DFT results

At the r²SCAN level, YCuZnGa2 (No. 119) shows a volume per atom of 17.4 Å³ per atom. At the r²SCAN level, Sr6In2N (Fm-3m) shows a volume per atom of 34.5 Å³ per atom. According to rev-vdW-DF2, TaPt2S2Se4 (No. 156) (uniaxially strained by +1% along [11-20]) has a volume per atom of 21.2 Å³ per atom. At the r²SCAN level, GdY3Ga4O12 (No. 6) shows a volume per atom of 11.0 Å³ per atom. At the r²SCAN level, RbSb(AsO4)2 (No. 147) shows a volume per atom of 16.1 Å³ per atom. According to r²SCAN, Ti5Sn2C3 (No. 166) (without spin polarization) has a volume per atom of 13.9 Å³ per atom. According to r²SCAN, SrMgRhZn2 (No. 123) has a volume per atom of 22.9 Å³ per atom. At the r2SCAN+rVV10 level, Sr3Bi2O (Cmcm) shows a volume per atom of 30.6 Å³ per atom. According to PET-OMat-S (machine-learned potential), R-niobia (No. 12) (uniaxially strained by -1% along [001]) has a volume per atom of 14.6 Å³ per atom. In the lab, unstrained Nb2O5 (C2/m) shows a volume of 14.64 Å³/atom (diffraction). At the r2SCAN+rVV10 level, Sr2IrPtIn4 (Amm2) shows a volume per atom of 24.0 Å³ per atom. At the PET-OMAD-S (machine-learned potential) level, Ba2RuH6 (No. 225) shows a volume per atom of 14.0 Å³ per atom. At the PET-OMat-S (machine-learned potential) level, CuAu2AgIn (P3m1) shows a volume per atom of 19.3 Å³ per atom. At the r²SCAN level, RhTi3S6 (R-3) shows a volume per atom of 17.3 Å³ per atom. At the N12 level, Sc2CuIn3 (No. 156) shows a volume per atom of 20.7 Å³ per atom. According to r2SCAN+SOC, Ca3SnPb2Se6 (No. 12) has a volume per atom of 27.5 Å³ per atom. At the r²SCAN level, Y2Rh3Ge (No. 166) shows a volume per atom of 17.6 Å³ per atom.